Computed values

Compound, Symmetry, Case, Functional, Result, observed
hexagonal diamond Si, P6₃/mmc, -, WC, volume 20.4 Å³/atom, Si (Fd-3m): volume = 20.02 Å³/atom (diffraction)
Rb2Au3SiAs, R3m, -, r²SCAN+rVV10, net magnetic moment 0.00 μB/atom, -
cubic PdNaH₃, Pm-3m, -, r²SCAN with the coupling to phonons, Sommerfeld coefficient γ in r2SCAN 1.81 mJ/(mol K²), -
trigonal ZnSiN₂, P3m1, pressure: 1.5 GPa, GW (G0W0 from PBE), calculated band gap 2.03 eV, -